r²SCAN+rVV10 gives vacancy-ordered double perovskite cesium hexabromopalladate(IV) a calculated least direct gap of 0.78 eV. HSE06 predicts that CsSnBr3 (R3c) has a calculated least direct gap of 1.96 eV. HSE06 predicts that BeGeF4 (P21) has a calculated least direct gap of 6.63 eV. HSE06 gives K2SiSe3 (C2/m) a calculated least direct gap of 2.91 eV. r2SCAN predicts that Li4GeS4 (P42/nmc) has a calculated least direct gap of 3.62 eV. As measured, Li4GeS4 (orthorhombic, Pnma) has a band gap of 4.13 eV. HSE06 predicts that HgTh2N2Te2 (P42/nmc) has a calculated least direct gap of 1.77 eV, a density of 9.12 g/cm³ and an energy above competing phases of 49 meV/atom. HSEsol gives Ba2MgTeO6 (Fm-3m) a calculated least direct gap of 4.29 eV, a density of 6.66 g/cm³ and an energy above competing phases of -93 meV/atom. HSE06 predicts that trigonal kalsilite (KAlSiO4) has a calculated least direct gap of 6.34 eV. HSE06 predicts that Rb2PdSb2 (Cmcm) has a calculated least direct gap of 1.55 eV. HSE06 gives GaSbO4 (gallium antimonate) (I41md) a calculated least direct gap of 2.94 eV, a density of 6.60 g/cm³ and an energy above competing phases of -101 meV/atom. Measurements on GaSbO4 (tetragonal, P42/mnm) find a density of 6.57 g/cm³. HSE06 gives B1 potassium hydride a calculated least direct gap of 4.51 eV. PBE gives cubic magnesium silicide a calculated least direct gap of 1.84 eV. As measured, Mg2Si (Fm-3m) has a smallest direct gap of 2.1 eV (fluorite, Γ15 to Γ1 transition, from optical spectra). HSE06 predicts that TlNiCl3 (Pm-3m) has a calculated least direct gap of 3.08 eV. HSE06 predicts that BiScBr6 (R-3) has a calculated least direct gap of 3.48 eV. r²SCAN+rVV10 gives Tl2CuI3 (Cmcm) (no spin) a calculated least direct gap of 2.02 eV. HSE06 predicts that Ca2LaNbO6 (P21) has a calculated least direct gap of 5.40 eV. HSE06 predicts that LiNbO3-type magnesium metasilicate has a calculated least direct gap of 7.58 eV. Experiment gives MgSiO3 (enstatite, Pbca) a band gap of 8.8 eV (300 K, normal-incidence specular reflectance). HSE06 gives Cs3Pb2F7 (C2/c) a calculated least direct gap of 4.71 eV and a calculated band gap with spin-orbit coupling of 3.94 eV. PBE0 predicts that rutile magnesium fluoride (P42/mnm) has a calculated least direct gap of 10.16 eV and a density of 3.15 g/cm³. Experimentally, it has a band gap of 12.2 eV and a density of 3.15 g/cm³ (sellaite, given as specific gravity). HSE06 gives BaBeAlI7 (P1) a calculated least direct gap of 3.84 eV and a calculated band gap with spin-orbit coupling of 3.65 eV. HSE06 predicts that RbInH2 (Pnma) has a calculated least direct gap of 1.83 eV. HSE06 gives ilmenite-type zinc metatitanate a calculated least direct gap of 4.79 eV. Measurements on it find a band gap of 3.1 eV. r²SCAN+rVV10 gives BaCrO3Cl2 (P1) a calculated least direct gap of 2.51 eV. HSE06 gives LiLu2NbO6 (P21) a calculated least direct gap of 5.60 eV and a density of 7.52 g/cm³. HSE06 predicts that (HClO)(Cl2O) (P21) has a calculated least direct gap of 3.52 eV. r²SCAN+rVV10 predicts that CaSn2F6 (Cmc21) has a calculated least direct gap of 4.04 eV. HSE06 predicts that CsYMo2O8 (P2/c) has a calculated least direct gap of 5.19 eV, a density of 4.52 g/cm³ and an energy above competing phases of 25 meV/atom. HSE06 gives NOCl (nitrosyl chloride) (Pnma) a calculated least direct gap of 3.18 eV. HSE06 predicts that LiSiB (F-43m) has a calculated least direct gap of 3.13 eV. HSE06 gives TlCdAsTe3 (R3m) a calculated least direct gap of 0.95 eV. HSE06 predicts that BaS3 (barium trisulfide) (P-421m) has a calculated least direct gap of 2.48 eV. Experiment gives BaS3 (P-421m) an optical gap of 2.6 eV (give or take 0.1, at room temperature, from a Tauc plot of transmittance, on a polycrystalline film). HSE06+D3 gives LiTlSe (Pnma) a calculated least direct gap of 1.70 eV, a density of 7.50 g/cm³ and an energy above competing phases of 34 meV/atom.